1. Fe3Ge (Pm-3m): r²SCAN states at the Fermi level per eV per atom of its element (Fe 3d) 0.30, states at the Fermi level per eV per atom of its element (Ge 4s) 0.044, states at the Fermi level per eV per atom of its element (Ge 4p) 0.31
2. AgRhS2 (P-3m1): r²SCAN+D3(BJ)-ATM lowest optical phonon at the zone centre (negative if imaginary) 36.59 cm⁻¹
3. MnAlB (C2/m), under biaxial strain of +3.6% in the (001) plane: r²SCAN energy relative to the unstrained cell 28.33 meV/atom, mean in-plane stress, positive in tension 11.48 GPa
4. NbV2Ru (P4/mmm): r²SCAN field gradient Vzz (Nb) -3.84 ×10²¹ V/m², field gradient's asymmetry (Nb) 0.00, quadrupole coupling size (Nb) 29.7 MHz, highest NQR line (Nb) 4.95 MHz, field gradient Vzz (V) -0.46 ×10²¹ V/m², field gradient's asymmetry (V) 0.50
5. ordered NaBr0.8Cl0.2 (Immm): r²SCAN+rVV10 energy above hull 5 meV/atom, cohesive energy 3.16 eV/atom, density 3.14 g/cm³
6. Nb4V2Si5 (Ibam), (001) surface: r²SCAN work function 3.9 eV
7. MgTaPt2 (P4/mmm): PBEsol elastic constant C13 133.3 GPa, elastic constant C33 247.7 GPa, elastic constant C44 120.1 GPa, Poisson's ratio (Hill average) 0.275, longitudinal speed of sound in a polycrystal 4.421 km/s, transverse speed of sound in a polycrystal 2.462 km/s
8. X1-neodymium monosilicate, temperature: 300: HSE06 lattice thermal conductivity along c at 300 K by the Boltzmann equation in HSE06 3.89 W/(m K); vs experiment: thermal conductivity 2.26 W/(m K) (polycrystal, 295 K, hot disk)